Simulation summary

[DFT (r2SCAN)] As4Ni4Ti3 [#121]: energy above the ground-state hull = 0.0 meV atom⁻¹, cohesive energy = 4.78 eV per atom, calculated density = 6.56 g/cc
[DFT (r2SCAN)] CeNa2O4Sr [#10]: energy above the ground-state hull = 30 meV atom⁻¹, cohesive energy = 5.13 eV per atom, calculated density = 4.62 g/cc
[DFT (r2SCAN)] Ag3ZnF7 [Cm]: energy above the ground-state hull = 63 meV atom⁻¹, cohesive energy = 3.06 eV per atom, calculated density = 5.81 g/cc
[DFT (r2SCAN)] Cs4O12Pa3U [#229]: energy above the ground-state hull = 4 meV atom⁻¹, cohesive energy = 6.32 eV per atom, calculated density = 7.96 g/cc, ΔH_f (incl. SOC) = -3.270 eV per atom
[DFT (r2SCAN)] CuLaO5SrTl [#99]: energy above the ground-state hull = 3 meV atom⁻¹, cohesive energy = 5.00 eV per atom, calculated density = 7.58 g/cc, ΔH_f (incl. SOC) = -2.116 eV per atom
[r2SCAN+rVV10] Br12Pb7Te [#148]: energy above the ground-state hull = 63 meV atom⁻¹, cohesive energy = 3.04 eV per atom, calculated density = 5.54 g/cc, ΔH_f (incl. SOC) = -0.841 eV per atom
[r2SCAN+U] CaNiO4Pd [#74]: energy above the ground-state hull = 66 meV atom⁻¹, calculated density = 5.21 g/cc
[r2SCAN+rVV10] HgS [#31]: energy above the ground-state hull = 82 meV atom⁻¹, cohesive energy = 2.07 eV per atom, calculated density = 8.14 g/cc, ΔH_f (incl. SOC) = -0.168 eV per atom [experiment: HgS (cinnabar, P3121): density = 8.1 g/cm³; HgS (phase not stated): cohesive energy = 398.3 kJ/mol, or 2.064 eV per atom (enthalpy of atomisation at 298 K), formation enthalpy = -58.2 kJ/mol (298 K)]
[r2SCAN+U] Ga2O7V2 [#15]: energy above the ground-state hull = 77 meV atom⁻¹, calculated density = 4.48 g/cc
[r2SCAN+U] O7W2Y2 [#12] (remark: One compound that might be among its lowest competing phases, W8O21 (from the Materials Project, space group Pbam, with 116 atoms in its primitive cell), went uncalculated, so the energy above the hull may be too low): energy above the ground-state hull = 52 meV atom⁻¹
[r2SCAN+rVV10] Cl8CsScSn2 [#147]: energy above the ground-state hull = 41 meV atom⁻¹, cohesive energy = 3.71 eV per atom, calculated density = 3.30 g/cc, ΔH_f (incl. SOC) = -1.833 eV per atom
[DFT (r2SCAN)] BaGe3NaNdO9 [#19] (remark: 4f levels left out): energy above the ground-state hull = 0.0 meV atom⁻¹, calculated density = 4.99 g/cc
[DFT (r2SCAN)] LaAlO3 [P21/c]: energy above the ground-state hull = 101 meV atom⁻¹, cohesive energy = 6.73 eV per atom, calculated density = 4.63 g/cc [experiment: LaAlO3 (rhombohedral perovskite, R-3c): density = 6.51 g/cm³]
[DFT (r2SCAN)] AgIr2F11 [I4/mcm]: energy above the ground-state hull = 26 meV atom⁻¹, cohesive energy = 3.50 eV per atom, calculated density = 5.53 g/cc, ΔH_f (incl. SOC) = -1.605 eV per atom
[r2SCAN+rVV10] CsSe2SiTeTl [#12]: energy above the ground-state hull = 35 meV atom⁻¹, cohesive energy = 3.39 eV per atom, calculated density = 5.20 g/cc, ΔH_f (incl. SOC) = -0.727 eV per atom
[DFT (r2SCAN)] K2Sr(SeO4)2 [R-3m]: energy above the ground-state hull = 0.0 meV atom⁻¹, cohesive energy = 4.11 eV per atom, calculated density = 3.82 g/cc
[r2SCAN+rVV10] Cs2Li2Te4Th [#12]: energy above the ground-state hull = 0.0 meV atom⁻¹, cohesive energy = 3.77 eV per atom, calculated density = 5.20 g/cc, ΔH_f (incl. SOC) = -1.412 eV per atom
[r2SCAN+rVV10] Br7OsTl3 [#1]: energy above the ground-state hull = 53 meV atom⁻¹, cohesive energy = 2.98 eV per atom, calculated density = 6.80 g/cc, ΔH_f (incl. SOC) = -0.571 eV per atom
[r2SCAN+rVV10] CeLi3Te6Y2 [#12]: energy above the ground-state hull = 7 meV atom⁻¹, cohesive energy = 4.27 eV per atom, calculated density = 5.23 g/cc, ΔH_f (incl. SOC) = -1.516 eV per atom
[r2SCAN+U] Ni4O9P2 [#14]: energy above the ground-state hull = 38 meV atom⁻¹, calculated density = 4.67 g/cc
[DFT (r2SCAN)] K4O4Rh [#12]: energy above the ground-state hull = 0.0 meV atom⁻¹, cohesive energy = 3.58 eV per atom, calculated density = 3.20 g/cc
[r2SCAN+rVV10] AgSb2F12 [P-1]: energy above the ground-state hull = 0.0 meV atom⁻¹, cohesive energy = 3.56 eV per atom, calculated density = 4.69 g/cc, ΔH_f (incl. SOC) = -2.257 eV per atom
[DFT (r2SCAN)] Li4Np3S8 [#166]: energy above the ground-state hull = 57 meV atom⁻¹, cohesive energy = 4.56 eV per atom, calculated density = 4.74 g/cc, ΔH_f (incl. SOC) = -1.689 eV per atom
[r2SCAN+rVV10] Al2BaSe4 [#87]: energy above the ground-state hull = 61 meV atom⁻¹, cohesive energy = 4.39 eV per atom, calculated density = 4.33 g/cc [experiment: Al2BaSe4 (P4/nnc): density = 4.18 g/cm³ (directly measured density)]